Calculated properties

When NaSbTe2 (C2/c) is calculated with LAK, the theoretical band gap is 0.5 eV. As measured, NaSbTe2 (alloy, Fm-3m) has a band gap of 0.47 eV.
We ran r²SCAN+rVV10 on RbTmSnI6 (P312) (remark: 4f levels left out) and found that its theoretical band gap is 3.1 eV.
When Ti2HfTaC2N2 (Cm) ((1,1) superlattice) is calculated with DFT-HSE06, the theoretical band gap is 0.0 eV.
We ran DFT-HSE06 on CaLa2Se3 (P-3m1) and found that its theoretical band gap is 0.0 eV.
When Ag2AsOF5 (Imm2) (-2% biaxial strain parallel to (001)) is calculated with PBEsol+D3, the theoretical band gap is 1.5 eV.
When Na2Cu2TeSe (P-6m2) is calculated with DFT-HSE06, the theoretical band gap is 0.7 eV.
We ran r²SCAN+rVV10 on 1T-PtSe2 (P-3m1) and found that its theoretical band gap is 0.0 eV. As measured, PtSe2 (1T, P-3m1) has a band gap of 0.62 eV (film, bilayer, scanning tunneling spectroscopy).
We ran DFT-r2SCAN on Sc2Zn6Si3 (P-62m) and found that its theoretical band gap is 0.0 eV.
We ran DD-RSH-CAM on KHBr2 (C2/c) (keeping the KHI2 lattice) and found that its theoretical band gap is 7.8 eV.
When Mg2CoN2 (C2/m) is calculated with DFT-HSE06, the theoretical band gap is 2.2 eV.
We ran DFT-r2SCAN on Mn2NiPd6 (Fmmm) and found that its theoretical band gap is 0.0 eV.
We ran v2-sregTM on AlPtNiZn (I-4m2) and found that its theoretical band gap is 0.0 eV.
We ran DFT-r2SCAN on orthorhombic PtSi and found that its theoretical band gap is 0.0 eV. As measured, it has a band gap of 0 eV (B31, a metal, no gap).
When Na2HfBrI5 (I4mm) is calculated with DD-r²SCANH+SOC, the theoretical band gap is 4.0 eV.
We ran DFT-HSE06 on Hf2TiRuO8 (C2/m) and found that its theoretical band gap is 2.0 eV.
We ran DFT-HSE06 on BaCdS2 (Pnma) and found that its theoretical band gap is 2.7 eV.
When RbZnAs (P-6m2) is calculated with PBEsol+D3(BJ), the theoretical band gap is 0.4 eV.
We ran DFT-HSE06 on RbAgThSe3 (Cmcm) and found that its theoretical band gap is 2.8 eV.
When franklinite (ZnFe2O4) is calculated with DFT-r2SCAN, the theoretical band gap is 1.3 eV. Experimentally, it has a band gap of 1.92 eV (spinel).
We ran DFT-HSE06 on Rb2CrSe2 (Ibam) and found that its theoretical band gap is 2.2 eV.
We ran PBE0 on Ga4Al3Sb2As5 (Imm2) and found that its theoretical band gap is 1.8 eV.
We ran DFT-HSE06 on Rb2Ag2PuTe4 (C2/m) (remark: HSE06 closes the semilocal gap, though in our runs on magnetic salts it nearly always widened so narrow a gap, so its electrons may have settled in another state) and found that its theoretical band gap is 0.0 eV.
When CaFe2P2 (I4/mmm) is calculated with DFT-HSE06, the theoretical band gap is 0.0 eV.
We ran DFT-HSE06 on LiCuF5 (C2/c) and found that its theoretical band gap is 2.3 eV.
When NaInO2 (R-3m) (r2SCAN-optimized structure) is calculated with r²SCAN0, the theoretical band gap is 4.7 eV. Measurements on it find a band gap of 3.9 eV (rhombohedral delafossite, powder, diffuse reflectance spectroscopy).
When AgCuHgSiSe4 (I-4) is calculated with SCAN0, the theoretical band gap is 1.7 eV.
We ran DFT-HSE06 on CaFe2O4-type BaDy2O4 (remark: 4f levels left out) and found that its theoretical band gap is 4.8 eV.
We ran DFT-r2SCAN on NiSn4 (Ccce) and found that its theoretical band gap is 0.0 eV.
When Sb2O3 (P2_1/m) is calculated with HSE06+D3(BJ), the theoretical band gap is 3.9 eV. In experiments on Sb2O3 (senarmontite, Fd-3m), the band gap is 4.2 eV.
When Sc2HfTi3N6 (C2/m) is calculated with DFT-HSE06, the theoretical band gap is 0.0 eV.
When GdTa7O19 (P-6c2) is calculated with DFT-HSE06, the theoretical band gap is 4.8 eV.
We ran PBE0-1/3 on AgAuCl4 (C2/m) (keeping the AgAuBr4 lattice) and found that its theoretical band gap is 3.4 eV.